Bi2Sc2Ba2As (I4/mmm, no. 139) by r²SCAN+rVV10 => imaginary part of the interband dielectric function at 0.5 eV 21, imaginary part of the interband dielectric function at 0.75 eV 7.9, imaginary part of the interband dielectric function at 1 eV 6.7, imaginary part of the interband dielectric function at 1.25 eV 9.4, imaginary part of the interband dielectric function at 1.5 eV 7.8, imaginary part of the interband dielectric function at 2 eV 12
InAlNbTe5 (P-1) by r²SCAN+rVV10 => crystal density 5.47 g cm⁻³, energy relative to competing phases 36 meV per atom, E_coh per atom 3.67 eV/atom, DOS at EF 0.18 per eV per atom
MgSiTe5 (I-4, no. 82) by r²SCAN+rVV10 => G 17 GPa, elastic modulus 41 GPa
Co6HoGe6 (P6/mmm, no. 191) by r2SCAN meta-GGA => reflectance at 450 nm 47 %, reflectance at 550 nm 47 %, reflectance at 633 nm 46 %, reflectance at 650 nm 45 %
V2GeN (P63/mmc, no. 194) by r2SCAN meta-GGA (remark: The state that began with all its spins parallel has moments of quite other sizes, and lies 45 meV per spin above this order in r2SCAN, which is far less than in the model. So its spins don't follow the model, and none of these values can be relied on) => TN 374 K, mean-field critical temperature 645 K, paramagnetic Curie–Weiss temperature -664 K, magnon bandwidth 425 meV, maximum magnon velocity 110 km s⁻¹
Y5AuGa2 (I4/mcm) by r2SCAN meta-GGA => density of electronic states at εF 0.68 per eV per atom
B-type holmium(III) oxide by r2SCAN meta-GGA => specific heat capacity at constant volume cV (T = 298 K) 0.268 J/g·K
In2Ag4Sr3 (C2/m, no. 12) by r2SCAN meta-GGA => zz component of the In electric-field-gradient tensor in its principal axis system 10.6 ×10²¹ V/m², ηQ(In) 0.57, In quadrupolar coupling constant CQ (absolute value) 198 MHz, highest In NQR frequency 32.1 MHz
triclinic rubidium niobate by r2SCAN meta-GGA => average on-site harmonic force constant for rubidium 39 N/m, average on-site harmonic force constant for niobium 568 N/m, average on-site harmonic force constant for oxygen 216 N/m
Co5Ag3 (P1), Au substituting for Ag (next to 6 Ag and 6 Co), 1 in 12 by optPBE-vdW => average DOS within approximately ±0.4 eV of the Fermi level 1.127 states/eV per atom, degree of spin polarisation around EF -72.73 %, net spin magnetization integrated over the cell 32.93 μ_B, maximum local spin moment 1.687 μ_B
AgYTe2 (P3m1, no. 156), temperature: 900, bands: hse06, carriers: holes, doping: 19 by phonons at Γ and the response to a field (r²SCAN) => total (electronic + ionic) dielectric constant passed to AMSET 15.3, effective polar phonon frequency in energy units 21 meV
Cd4PbSe5 (Imm2, no. 44) by GGA-PBEsol => lowest q = 0 optical phonon frequency ν_opt (minus sign if imaginary) 16.89 cm⁻¹, one-third of the trace of the high-frequency dielectric tensor 7.684, n∞ (orientational average) 2.772
TeO2 (C2) by WC => calculated bandgap energy 2.7 eV; vs measured: TeO2 (P41212): band gap = 3.58 eV (powder, 295 K, diffuse reflectance)
Zn2P2S7 (C2, no. 5) by r2SCAN meta-GGA (remark: signs depend on the cell's orientation) => e14 coefficient 0.04 C m⁻², e16 coefficient -0.15 C m⁻², e21 coefficient 0.05 C m⁻², e22 coefficient 0.06 C m⁻², e23 coefficient 0.10 C m⁻², e25 coefficient 0.00 C m⁻²
cerium(IV) germanate (I41/amd, no. 141) by r2SCAN meta-GGA => ΔHf -2.7 eV/atom
RuKRb2OF5 (I4mm, no. 107) by r2SCAN meta-GGA => O 2p orbital occupancy per atom 4.8, normalized first moment of the occupied O 2p projected density of states about the VBM -3.32 eV, F 2p orbital occupancy per atom 5.7, normalized first moment of the occupied F 2p projected density of states about the VBM -4.83 eV
Cr2K5S6 (Cc, no. 9) by r²SCAN+rVV10 => E_hull 70 meV per atom, E_coh per atom 3.54 eV/atom, crystal density 2.17 g cm⁻³
SrCuAl2Si (I4mm) by r2SCAN meta-GGA => G 58.8 GPa, elastic modulus 141 GPa, Poisson's ratio ν 0.20, crystal density 4.07 g cm⁻³, inverse volume compressibility 77.6 GPa, universal anisotropy index A^U 0.20
orthorhombic TiYO3, neutral oxygen monovacancy by HSE06 hybrid DFT => total magnetic moment change ΔM upon vacancy formation 0.00 μ_B
Hf3ZrN4 (P63/mmc) by r2SCAN meta-GGA => ΔHf -1.9 eV/atom
InRhSc (P-62m, no. 189) by r2SCAN meta-GGA => resistivity × MFP, worst axis 18.4 ×10⁻¹⁶ Ω m²
Pt(111)/rock salt-type KBr(001) stack by r²SCAN+rVV10 (remark: this method failed a lab check: a work of adhesion's change between two substrates) => ideal work of separation (W_sep) 0.580 J m-2, work of adhesion (capped at twice the metal surface energy) 0.579 J m-2, contact angle θ 136 degrees
Ga4RuSr (Pmma, no. 51) by r2SCAN meta-GGA => resistivity × MFP, worst axis 42.5 ×10⁻¹⁶ Ω m²
In2Se3-up on BiI3 by r²SCAN+rVV10 with HSE06 band edges (remark: this method failed a lab check: barrier for holes) => Ev(BiI3) - Ev(In2Se3-up) 0.052 eV